Computed values

Q: What does revPBE give for tetragonal Pb2CsBr5?
A: The volume is 41.4 Å3/atom.

Task: estimate the DFT-PBEsol result for Hg2Cd5S7 (R3m, no. 160).
Answer: volume 25.0 Å3/atom

Q: What does DFT-r2SCAN give for HgGe2Si20P6H6 (R-3, no. 148)?
A: The volume is 22.1 Å3/atom.

Experimentally, TaO(PO4) (P21/c) has a volume of 14.08 Å³/atom (diffraction).
Task: estimate the DFT-r2SCAN result for TaO(PO4) (Pnma).
Answer: volume 14.6 Å3/atom